According to PET-MAD-S 1.6 (machine-learned potential), Be2CdTe5Zn2 (space group I-4m2, no. 119) has a volume of 27.3 Å³ per atom.
Measurements on AgK2S4V (Fddd) find a volume of 26.18 Å³/atom (diffraction). At the PBE+D3 level, AgK2S4V (space group Fddd, no. 70) shows a volume of 24.9 Å³ per atom.
At the PBEsol level, ScPd2Cd (space group Fm-3m) shows a volume of 16.9 Å³ per atom.
At the r2SCAN+rVV10 level, CeLa3Rb4Se8 (space group R-3m, no. 166) shows a volume of 33.5 Å³ per atom.
According to r2SCAN, CaYCuSi3 (space group Fmmm) has a volume of 19.4 Å³ per atom.
According to r2SCAN, LaMg2GaO5 (space group Cmcm) has a volume of 11.6 Å³ per atom.
According to r2SCAN, AlAu3Sr2 (space group Pmm2, no. 25) has a volume of 25.6 Å³ per atom.
According to SCAN, Al5RuTi (space group P4/mmm, no. 123) has a volume of 15.9 Å³ per atom.
At the r2SCAN level, Ba6Pd5O15 (space group R32) shows a volume of 15.3 Å³ per atom.
At the PBEsol level, MgSSc2SeTe2 (space group P1, no. 1) shows a volume of 31.0 Å³ per atom.
At the PBEsol level, O6Si2Sn (space group C2, no. 5) shows a volume of 14.1 Å³ per atom.
As measured, GaNb4S8 (F-43m) has a volume of 19.14 Å³/atom (293 K, diffraction). According to r2SCAN, GaNb4S8 (space group F-43m) has a volume of 19.4 Å³ per atom.
At the WC level, CuOSSc (space group P4/nmm, no. 129) (P = 5 GPa) shows a volume of 12.7 Å³ per atom.
According to LDA+SOC, AlZn3 (space group Pm-3m, no. 221) has a volume of 14.2 Å³ per atom.
Experiment gives CsCl (Pm-3m) a volume of 35.04 Å³/atom (diffraction). According to MS2, α-CsCl (space group Pm-3m) has a volume of 35.5 Å³ per atom.
According to r2SCAN, Cu6CdZn5 (space group P-3m1) has a volume of 13.0 Å³ per atom.